Crystal & Symmetry & System & Functional & Result & observed \\
\hline
SrNiSi$_2$ & Cmcm, No. 63 & - & r2SCAN & E$_{hull}$ 53 meV atom⁻¹; cohesive energy (E$_{coh}$) 4.47 eV atom⁻¹; D(E$_F$) 0.45 per eV per atom; unrenormalised electronic heat capacity coefficient 4.24 mJ/(mol K²); D$_{calc}$ 4.61 g/cm3 & - \\
Ca$_2$Pd$_6$Te & C2/m, No. 12 & - & r2SCAN & E$_{hull}$ 79 meV atom⁻¹; cohesive energy (E$_{coh}$) 4.05 eV atom⁻¹; D(E$_F$) 0.53 per eV per atom; unrenormalised electronic heat capacity coefficient 11.25 mJ/(mol K²); D$_{calc}$ 8.13 g/cm3; DFT+SOC formation energy -0.595 eV atom⁻¹ & - \\
Ga$_3$BN$_4$ & P$\bar{4}$3m, No. 215 & - & PET-OMAD-S (machine-learned potential) & average linear thermal expansion coefficient at 300 K 3.532 ppm/K; heat-capacity-weighted average of the mode Grüneisen parameters at 300 K 0.846; Cp (300 K) 129.84 J/(mol K); entropy at 298.15 K 107.84 J/(mol K) & - \\
LiMoO$_2$(PO$_4$) & P2$_1$/c, No. 14 & - & r2SCAN & constant-volume heat capacity at 50 K 20.7 J/(mol K); constant-volume heat capacity at 100 K 59.4 J/(mol K); constant-volume heat capacity at 200 K 116.1 J/(mol K); constant-volume heat capacity at 298 K 150.3 J/(mol K); constant-volume heat capacity at 600 K 196.2 J/(mol K); constant-volume heat capacity at 1000 K 213.3 J/(mol K) & - \\
BaTi$_6$O$_{13}$ & P$\bar{1}$, No. 2 & - & r2SCAN & equilibrium volume at 300 K 11.65 Å³ per atom; density at 300 K 4.51 g/cm3; static-lattice bulk modulus 136 GPa; incompressibility at 0 K 132 GPa; incompressibility at 300 K 128 GPa; Cp at 300 K 380 J/(mol K) & volume = 11.44 Å³/atom (diffraction) \\
Mn$_4$O$_7$F & Pc, No. 7 & - & r2SCAN+U & E$_{hull}$ 49 meV atom⁻¹; D(E$_F$) 0.06 per eV per atom; unrenormalised electronic heat capacity coefficient 1.7 mJ/(mol K²); D$_{calc}$ 5.06 g/cm3 & - \\
Cu$_3$Au$_8$In$_2$ & Cmmm, No. 65 & - & r2SCAN & E$_{hull}$ 52 meV atom⁻¹; cohesive energy (E$_{coh}$) 3.44 eV atom⁻¹; D(E$_F$) 0.31 per eV per atom; unrenormalised electronic heat capacity coefficient 9.5 mJ/(mol K²); D$_{calc}$ 13.75 g/cm3; DFT+SOC formation energy -0.077 eV atom⁻¹ & - \\
B1 MnO & - & - & r2SCAN+U & constant-volume heat capacity at 50 K 5.8 J/(mol K); constant-volume heat capacity at 100 K 19.8 J/(mol K); constant-volume heat capacity at 200 K 36.6 J/(mol K); constant-volume heat capacity at 298 K 42.8 J/(mol K); constant-volume heat capacity at 600 K 48.0 J/(mol K); constant-volume heat capacity at 1000 K 49.2 J/(mol K) & heat capacity = 45.44 J/(mol K) (manganosite, 298 K) \\
Y$_2$MnNi$_4$P$_3$ & P$\bar{4}$m2, No. 115 & - & r2SCAN & E$_{hull}$ 68 meV atom⁻¹; cohesive energy (E$_{coh}$) 4.99 eV atom⁻¹; D(E$_F$) 0.50 per eV per atom; unrenormalised electronic heat capacity coefficient 11.8 mJ/(mol K²); D$_{calc}$ 6.48 g/cm3 & - \\
La$_6$PtAs$_2$ & P$\bar{6}$2m, No. 189 & - & r2SCAN+rVV10 & E$_{hull}$ 68 meV atom⁻¹; cohesive energy (E$_{coh}$) 5.23 eV atom⁻¹; D(E$_F$) 0.79 per eV per atom; unrenormalised electronic heat capacity coefficient 16.74 mJ/(mol K²); D$_{calc}$ 7.69 g/cm3; DFT+SOC formation energy -1.046 eV atom⁻¹ & - \\
La$_3$SbI$_3$ & I4$_1$32, No. 214 & - & r2SCAN, harmonic & high-to-low edge ratio of the lowest-lying vibrational band gap at the r2SCAN level (1 if no gap opens) 1.29; ZPVE (r²SCAN) 16.7 meV atom⁻¹; r²SCAN-calculated S$_{vib}$ at 298 K 343.0 J/(mol K) & - \\
AgMgSe$_2$ & P4/mmm, No. 123 & - & r2SCAN & E$_{hull}$ 31 meV atom⁻¹; cohesive energy (E$_{coh}$) 3.17 eV atom⁻¹; D(E$_F$) 0.29 per eV per atom; unrenormalised electronic heat capacity coefficient 2.76 mJ/(mol K²); D$_{calc}$ 5.86 g/cm3 & - \\
cubic Laves phase ScCo$_2$ & - & - & PBEsol+DMFT at 600 K with a fixed double counting, paramagnetic & calculated paramagnetic-phase band gap from dynamical mean-field theory 0.0 eV; mass enhancement m*/m from DFT+DMFT 1.52; DMFT-calculated electronic heat capacity coefficient per f.u. 11.1 mJ/(mol K²); largest equal-time local moment along one axis in DMFT 1.48 μB; largest dynamically screened local magnetic moment along a single axis in the paramagnetic phase (DMFT) 0.32 μB & band gap = 0 eV (MgCu2 type, a metal, no gap), Sommerfeld coefficient = 24.39 mJ/(mol K²) (MgCu2 type) \\
Pd$_7$P$_2$Te & I4/mmm, No. 139 & - & r2SCAN & E$_{hull}$ 67 meV atom⁻¹; cohesive energy (E$_{coh}$) 4.19 eV atom⁻¹; D(E$_F$) 0.53 per eV per atom; unrenormalised electronic heat capacity coefficient 12.5 mJ/(mol K²); D$_{calc}$ 9.74 g/cm3; DFT+SOC formation energy -0.408 eV atom⁻¹ & - \\
La$_8$Ga$_2$Ge & C2/m, No. 12 & - & r2SCAN & E$_{hull}$ 62 meV atom⁻¹; cohesive energy (E$_{coh}$) 4.15 eV atom⁻¹; D(E$_F$) 0.93 per eV per atom; unrenormalised electronic heat capacity coefficient 24.2 mJ/(mol K²); D$_{calc}$ 6.50 g/cm3 & - \\
WPtRhCo & Ama2, No. 40 & superlattice with 1/1 periodicity & PBEsol+DMFT & electronic specific heat coefficient 11.164 mJ/(mol K²) & - \\
C$_{12}$H$_{24}$CaCl$_2$N$_6$O$_7$ & C2, No. 5 & - & r2SCAN+rVV10 & constant-volume heat capacity at 50 K 135 J/(mol K); constant-volume heat capacity at 100 K 250 J/(mol K); constant-volume heat capacity at 200 K 400 J/(mol K); constant-volume heat capacity at 298 K 525 J/(mol K); constant-volume heat capacity at 600 K 811 J/(mol K); constant-volume heat capacity at 1000 K 1004 J/(mol K) & - \\
TbNbSi & P4/nmm, No. 129 & - & PBEsol+DMFT & electronic specific heat coefficient 7.914 mJ/(mol K²) & - \\
NaCaYCdF8 & I-4m2 & - & r2SCAN, quasi-harmonic to first order, at constant pressure, with the electrons' part, if any & constant-pressure heat capacity C$_p$ at 300 K computed with the r2SCAN functional 274 J/(mol K) & - \\
CrFeAl & I4mm, No. 107 & - & r2SCAN & E$_{hull}$ 185 meV atom⁻¹; cohesive energy (E$_{coh}$) 3.93 eV atom⁻¹; D(E$_F$) 0.67 per eV per atom; unrenormalised electronic heat capacity coefficient 4.74 mJ/(mol K²); D$_{calc}$ 5.91 g/cm3 & - \\
Cs$_2$MoCl$_6$ & Fm$\bar{3}$m, No. 225 & - & r2SCAN+U+rVV10 & vibrational entropy at 50 K 65.7 J/(mol K); vibrational entropy at 100 K 153.9 J/(mol K); vibrational entropy at 200 K 279.9 J/(mol K); vibrational entropy at 298 K 362.7 J/(mol K); vibrational entropy at 600 K 515.7 J/(mol K); vibrational entropy at 1000 K 629.1 J/(mol K) & - \\
CaYbAsBr & R3m, No. 160 & - & r2SCAN+rVV10 & E$_{hull}$ 29 meV atom⁻¹; cohesive energy (E$_{coh}$) 4.02 eV atom⁻¹; D(E$_F$) 0.37 per eV per atom; unrenormalised electronic heat capacity coefficient 3.52 mJ/(mol K²); D$_{calc}$ 5.70 g/cm3; DFT+SOC formation energy -1.750 eV atom⁻¹ & - \\
beta1-NiZn & P4/mmm & - & r2SCAN & constant-volume heat capacity at 50 K 10.2 J/(mol K); constant-volume heat capacity at 100 K 29.0 J/(mol K); constant-volume heat capacity at 200 K 42.8 J/(mol K); constant-volume heat capacity at 298 K 46.6 J/(mol K); constant-volume heat capacity at 600 K 49.0 J/(mol K); constant-volume heat capacity at 1000 K 49.6 J/(mol K) & - \\
Ba$_4$Pd$_3$Zn & Pmm2, No. 25 & - & r2SCAN & E$_{hull}$ 31 meV atom⁻¹; cohesive energy (E$_{coh}$) 3.23 eV atom⁻¹; D(E$_F$) 0.57 per eV per atom; unrenormalised electronic heat capacity coefficient 10.72 mJ/(mol K²); D$_{calc}$ 6.04 g/cm3 & - \\
t-HfO$_2$ & - & under 2.5 GPa & PET-OMAD-S (machine-learned potential) & lowest ω$_{opt}$(Γ) (< 0 if imaginary) 103.5 cm^-1; average linear thermal expansion coefficient at 300 K 11.12 ppm/K; basal-plane linear expansion coefficient α$_⊥$ at 300 K 9.538 ppm/K; linear thermal expansion coefficient parallel to the c axis at 300 K 14.30 ppm/K; heat-capacity-weighted average of the mode Grüneisen parameters at 300 K 2.160; Cp (300 K) 58.23 J/(mol K) & HfO2 (P21/c) at ambient pressure: heat capacity = 60.3 J/(mol K) (298.15 K, evaluated compilation); HfO2 (monoclinic, P21/c) at ambient pressure: linear thermal expansion coefficient = 5.8 10⁻⁶/K (ceramic, mean up to the stated temperature), linear thermal expansion coefficient = 6.5 10⁻⁶/K (273 to 673 K); HfO2 (phase not stated) at ambient pressure: linear thermal expansion coefficient = 6.5 10⁻⁶/K (technical insulator ceramic) \\
Ti$_5$GaSn$_2$ & I4/mcm, No. 140 & - & r2SCAN & E$_{hull}$ 0.0 meV atom⁻¹; cohesive energy (E$_{coh}$) 4.56 eV atom⁻¹; D(E$_F$) 0.91 per eV per atom; unrenormalised electronic heat capacity coefficient 17.12 mJ/(mol K²); D$_{calc}$ 6.34 g/cm3; DFT+SOC formation energy -0.460 eV atom⁻¹ & - \\
YZr$_4$Ru$_5$ & P4/mmm, No. 123 & - & r2SCAN & E$_{hull}$ 0.0 meV atom⁻¹; cohesive energy (E$_{coh}$) 6.50 eV atom⁻¹; D(E$_F$) 0.26 per eV per atom; unrenormalised electronic heat capacity coefficient 6.0 mJ/(mol K²); D$_{calc}$ 8.95 g/cm3 & - \\
A15 Nb$_3$Bi & - & - & PBEsol+DMFT & electronic specific heat coefficient 3.540 mJ/(mol K²) & - \\
Ca$_2$Ir$_3$Ga$_5$ & Ibam, No. 72 & - & r2SCAN & E$_{hull}$ 0.0 meV atom⁻¹; cohesive energy (E$_{coh}$) 4.64 eV atom⁻¹; D(E$_F$) 0.49 per eV per atom; unrenormalised electronic heat capacity coefficient 11.5 mJ/(mol K²); D$_{calc}$ 9.26 g/cm3; DFT+SOC formation energy -0.656 eV atom⁻¹ & - \\
CaFeB & P4/nmm, No. 129 & - & r2SCAN+rVV10 & E$_{hull}$ 90 meV atom⁻¹; cohesive energy (E$_{coh}$) 4.62 eV atom⁻¹; D(E$_F$) 0.56 per eV per atom; unrenormalised electronic heat capacity coefficient 3.96 mJ/(mol K²); D$_{calc}$ 3.36 g/cm3 & - \\
PdSe & R-3m & - & PET-MAD, harmonic, at constant volume, on a structure that the potential relaxed and DFT didn't & lattice specific heat C$_v$ at 298 K (harmonic phonons, ML potential) 47.8 J/(mol K) & - \\
TaNb$_2$Ru$_5$ & Pbam, No. 55 & - & r2SCAN & E$_{hull}$ 0.0 meV atom⁻¹; cohesive energy (E$_{coh}$) 6.87 eV atom⁻¹; D(E$_F$) 0.36 per eV per atom; unrenormalised electronic heat capacity coefficient 6.72 mJ/(mol K²); D$_{calc}$ 11.87 g/cm3; DFT+SOC formation energy -0.334 eV atom⁻¹ & - \\